First-principles data

Gd₂O₃ (R-3c, rhombohedral) / r2SCANh / magnetic moment 2.80 Bohr magnetons per atom
La₂YGe₂ (C2/m, monoclinic) / DFT (r2SCAN) / magnetic moment 0.00 Bohr magnetons per atom
SrCeO₂I (Cmcm, orthorhombic) / r2SCAN+U / magnetic moment 0.20 Bohr magnetons per atom
Sc₅Fe₄Ga (P4/mmm, tetragonal) / DFT (PBEsol) / magnetic moment 0.22 Bohr magnetons per atom
Co5Si (Amm2) / HISS (remark: doubtful: the cell isn't fully relaxed) / magnetic moment 1.60 Bohr magnetons per atom
Tl₂AgMnBr₆ (R-3, rhombohedral) / r2SCAN+U+rVV10 / magnetic moment 0.40 Bohr magnetons per atom
α-GeSe (Pnma) / r2SCAN+D4 / magnetic moment 0.00 Bohr magnetons per atom
CaLaMg₂Co (P4/mmm, tetragonal) / DFT (r2SCAN) / magnetic moment 0.00 Bohr magnetons per atom
YNiBi (P6₃mc, hexagonal) / DFT (r2SCAN) / magnetic moment 0.00 Bohr magnetons per atom
CdIn₃AsTe₄ (P1, triclinic) / DFT (r2SCAN) / magnetic moment 0.00 Bohr magnetons per atom
V₂Pd₅Pt (I4/mmm, tetragonal) / DFT (r2SCAN) (remark: not the ground state) / magnetic moment 0.35 Bohr magnetons per atom
HfAu₂Zn (P4/mmm, tetragonal) / DFT (r2SCAN) / magnetic moment 0.16 Bohr magnetons per atom
K3LiPu2O9 (P-3m1) / DFT (r2SCAN) / magnetic moment 0.00 Bohr magnetons per atom
H2V2O5 (C2/m), +2.4% biaxial strain in the (001) plane, other dimensions held / DFT (PBEsol) / magnetic moment 0.22 Bohr magnetons per atom
W3O5 (Pnma) / DFT (r2SCAN) / magnetic moment 0.00 Bohr magnetons per atom
YAgNpS4 (Imma) / r2SCAN+rVV10 / magnetic moment 0.00 Bohr magnetons per atom
Ho₅S₇ (C2/m, monoclinic) / DFT (PBEsol) (remark: 4f moments left out) / magnetic moment 0.00 Bohr magnetons per atom
PbVO(PO₄) (P-1, triclinic) / r2SCAN+U / magnetic moment 0.00 Bohr magnetons per atom
EuHg (Pm-3m, cubic), initially CsCl-type / PBEsol+SOC / magnetic moment 3.46 Bohr magnetons per atom
RaBa₃O₄ (Pm-3m, cubic) / DFT (r2SCAN) / magnetic moment 0.00 Bohr magnetons per atom
LaCo₂As₂ (I4/mmm, tetragonal) / DFT (r2SCAN) / magnetic moment 0.40 Bohr magnetons per atom; vs measured: net moment 0.176 μB/atom (with 1.98 Co atoms per formula unit, at 10 K, from the magnetisation in a field, on a polycrystal)
HfCuBi (Pmma, orthorhombic) / r2SCAN+rVV10 / magnetic moment 0.00 Bohr magnetons per atom
TbSH (P4/nmm, tetragonal) / WC / magnetic moment 2.00 Bohr magnetons per atom
PaPuO₄ (R-3m, rhombohedral) / r2SCAN+U / magnetic moment 0.00 Bohr magnetons per atom
MgV₂Rh₃ (P4/mmm, tetragonal), in the unit cell of MgTi₂Rh₃ / DFT (PBEsol) / magnetic moment 0.38 Bohr magnetons per atom
RbMnP₂S₇ (C2, monoclinic) / r2SCAN+rVV10 / magnetic moment 0.36 Bohr magnetons per atom
Ni₇B (Pnma, orthorhombic) / DFT (r2SCAN) (remark: the magnetic order is undecided) / magnetic moment 0.00 Bohr magnetons per atom
garnet-type Sr₃Tm₂Ge₃O₁₂ / DFT (r2SCAN) (remark: 4f moments left out) / magnetic moment 0.00 Bohr magnetons per atom
NbTa₃Co₇Cu (P3m1, trigonal), +3% [1-100]/[0001] shear strain / DFT (r2SCAN) / magnetic moment 0.82 Bohr magnetons per atom
CeIr₂Zn₂₀ (Fd-3m, cubic) / DFT (r2SCAN) / magnetic moment 0.04 Bohr magnetons per atom
MnGeTe₃ (R-3, rhombohedral), 2D slab, 1 monolayer / HSE12 / magnetic moment 0.80 Bohr magnetons per atom
Ta₄FeGa (P4/mcc, tetragonal) / DFT (r2SCAN) / magnetic moment 0.00 Bohr magnetons per atom